Computed values

Compound & Symmetry & System & Method & Remark & Result & experimental value \\
\hline
Rb2Be2Si6O15 & Cmc21, no. 36 & - & r²SCAN & - & cell volume per atom 13.5 A^3/atom & - \\
Ba2AlCr2F11 & P32 & - & r2SCAN+U & - & electron effective mass m* 27.00 m_e & - \\
tin sesquioxide & R-3, no. 148 & - & HSE06+D3 & - & τ_4ph⁻¹/τ_tot⁻¹ for heat-carrying phonons at T = 300 K (HSE06, Boltzmann equation) 3.7 %; thermal-conductivity-weighted median phonon mean free path at 300 K from HSE06 BTE calculations 178.2 nm; κL,avg (300 K, isotopically pure, BTE, HSE06) 19.30 W/mK; relative increase in HSE06 κph at T = 300 K with all elements monoisotopic 2.5 % & - \\
alpha-vanadyl sulfate & P4/n, no. 85 & at 300 kelvin & r2SCAN+U+rVV10 & - & percentage ratio of third-order to harmonic forces under classical thermal sampling 13; four-phonon scattering as a percentage of all scattering of heat-carrying phonons 14; percentage of κ_lat carried by phonon coherences 2 & - \\
thallium zirconium telluride (TlZr4Te5) & P63/mmc, no. 194 & - & r2SCAN+rVV10 & - & shear elastic modulus 42 GPa; E 105 GPa & - \\
yttrium aluminum sulfide (Y6AlS5) & C2/m, no. 12 & - & r²SCAN & - & second-order elastic constant C11 151 GPa; second-order elastic constant C12 42.6 GPa; second-order elastic constant C13 58.7 GPa; second-order elastic constant C22 151 GPa; second-order elastic constant C23 59.3 GPa; second-order elastic constant C33 133 GPa & - \\
LaFeCN & P4/nmm, no. 129 & P = 20 GPa & GGA-PBEsol & - & electronic density of states near the Fermi level (within about 0.2 eV) 0.388 states/eV per atom & - \\
TaTi2SiC4 & P3m1, no. 156 & uniaxial strain ∥ [0001]: -0.8% & HSEsol & - & electronic density of states near the Fermi level (within about 0.2 eV) 0.198 states/eV per atom; total energy per atom referenced to zero strain 0.545 meV/atom; σ_uniaxial (tensile > 0) -1.770 GPa & - \\
rubidium copper tantalum selenide (Rb2CuTaSe4) & Fddd, no. 70 & substitutional Co impurity at the Ta site (Co_Ta) & r2SCAN+rVV10 with HSE06 band edges & further charges may be stable & zero-phonon transition energy for hole capture by the q = -2 defect 2.31 eV; relaxation energy for hole capture in charge state -2 0.23 eV; average phonon energy for hole capture in charge state -2 20 meV; lower bound on the Huang–Rhys factor S for hole capture in charge state -2 11.8; classical nonradiative hole-trapping barrier (defect charge -2 before capture) 4.68 eV; PL peak position for radiative hole capture by the -2 charge state 2.08 eV & - \\
BaW2TeO9 & P21, no. 4 & - & GW (G0W0@r2SCAN) & - & calculated direct band gap 5.40 eV; spectral weight of the quasiparticle peak at the VBM 0.77; quasi-particle pole strength at the conduction band bottom 0.80; calculated band gap including spin-orbit coupling 5.20 eV; calculated lowest direct bandgap including spin-orbit interaction 5.33 eV & - \\
Zn2SiO4 & I-42m & at 12 GPa & PET-OMat-S+D3(BJ) (machine-learned potential) & - & cell volume per atom 11.3 A^3/atom & Zn2SiO4 (R-3) at ambient pressure: volume 12.52 Å³/atom (diffraction) \\
calcium mercury fluoride (CaHgF5) & C2/c, no. 15 & - & r2SCAN shifted to the HSE06 gap & - & calculated absorption threshold measured from the band-gap energy 0.22 eV; optical absorption edge at 10 μm⁻¹ (direct transitions only) 1.61 eV; direct contribution to the absorption coefficient at 589 nm 14 per μm; η_max of an ideal 0.5 μm thick solar cell (direct transitions only) 24.6 % & - \\